TaMo2C2N (space group P-3m1, #164); PBEsol; formation energy: -0.30 eV per atom
wurtzite GaN; HSE06; formation energy: -0.56 eV per atom; vs measured: formation enthalpy -100 kJ/mol
NbTlCl6 (space group C2/c, #15); r²SCAN+rVV10; magnetic moment: 0.00 μB per atom
PtCu2 (space group Fd-3m); EAM (force field); volume: 12.2 Å³ per atom
ZnBeS2 (space group P-4m2, #115); PBEsol; hole mass (harmonic mean over directions): 0.429 m_e; shear modulus (Hill average): 46.61 GPa; Young's modulus (Hill average): 118.9 GPa; elastic constant C11: 157.6 GPa; elastic constant C12: 36.32 GPa
CsCl-type AlNi; LAK; density of states within about 0.2 eV of the Fermi level: 0.435 states/eV per atom; mean Fermi velocity: 7.003 10⁵ m/s
In2Au (space group Fm-3m, #225); r2SCAN; electron-phonon coupling constant λ: 0.410; electrons' mean free path at 300 K: 15.05 nm
Fe2NaO4 (space group I-4, #82); r²SCAN+U; density: 3.30 g/cm³
Si with 30% Ge, doped with 10^18 cm⁻³ B, grown at 900 °C with 10^−1.5 bar of hydrogen, annealed at 725 °C; VASP (PBEsol with hybrid band edges); log10 of the holes per cm³: 17.95; acceptor level: 0.0213 eV; supersaturation: -0.434 eV
Ge2O (space group P-3m1, #164); LDA; density of states within about 0.2 eV of the Fermi level: 0.354 states/eV per atom; mean Fermi velocity: 9.809 10⁵ m/s
BeCaC (space group Pnma, #62); r2SCAN; density: 2.59 g/cm³; cohesive energy: 4.66 eV/atom
Mo (space group Im-3m); EAM (force field); volume: 15.6 Å³ per atom; vs measured: volume 15.59 Å³/atom (diffraction)